Calculated properties

We ran r2SCAN on MgLaNaTeO$_6$ [P2$_1$/m, No. 11] and found that its average Bader volume of Na is 8.8 Å^3, its average Bader volume of La is 17.1 Å^3, its average Bader volume of Mg is 4.6 Å^3, its average Bader volume of Te is 8.2 Å^3 and its average Bader volume of O is 13.8 Å^3. We ran r2SCAN on In$_8$PdMg$_2$ [P4/mmm, No. 123] and found that its zz component of the Mg electric-field-gradient tensor in its principal axis system is 0.36 ×10²¹ V/m², its EFG asymmetry parameter η at the Mg site is 0.00, its magnitude of C$_Q$(Mg) is 1.72 MHz, its frequency of the uppermost Mg NQR line is 0.515 MHz, its zz component of the Pd electric-field-gradient tensor in its principal axis system is 0.21 ×10²¹ V/m² and its EFG asymmetry parameter η at the Pd site is 0.00. When W$_2$Se$_3$S [P$\bar{6}$m2, No. 187] is calculated with HSE06, the electronic part of the relative permittivity (ε$_{el}$) is 11.1, the n is 3.34, the birefringence is 1.288, the below-gap reflectance is 0.290 and the electronic polarizability is 22.1 Å³ per formula unit. We ran r²SCAN+SOC on Fe$_4$V$_3$ [R$\bar{3}$, No. 148] and found that its net spin magnetization is 0.61 T. We ran GW (G₀W₀@r²SCAN) on TiCdSO$_6$ [P312, No. 149] and found that its calculated E$_{gap}$ is 3.8 eV. When C$_9$H$_5$F$_3$MoO$_3$ [P1, No. 1] (under 2 GPa pressure) is calculated with rVV10, the atomic volume is 11 Å3/atom. As measured, C9H5F3MoO3 (P1) at ambient pressure has a volume of 12.06 Å³/atom (123 K, diffraction). We ran HSE06 on BiY$_3$Se$_6$ [P2$_1$/m, No. 11] and found that its calculated E$_{gap}$ is 2.1 eV. We ran r²SCAN+U on LiNpO2(AsO4) [P-1] and found that its shortest As–O bond length is 1.67 angstrom, its shortest Np–O bond length is 1.76 angstrom and its shortest Li–O bond length is 2.02 angstrom. When n-decane (C$_{10}$H$_{22}$) is calculated with CAM-B3LYP, the calculated min. direct gap is 11.37 eV. When Sr$_8$Sb$_5$Te [I$\bar{4}$, No. 82] is calculated with r²SCAN+rVV10, the bulk modulus K is 36 GPa. We ran HSEsol, of the electrons alone, at long wavelengths on La$_2$PbSe$_4$ [I$\bar{4}$2d, No. 122] and found that its birefringence is 0.073 and its n is 3.101. We ran r²SCAN50 on an As atom occupying a Zn lattice site (As$_{Zn}$) (site 1 of 2) in alpha-V$_2$Zn$_3$O$_8$ (site fraction 1/6) and found that its calculated energy gap between occupied and unoccupied states is 6.980 eV, its total spin magnetic moment of the cell is 1 μB and its largest on-site spin moment is 0.788 μB.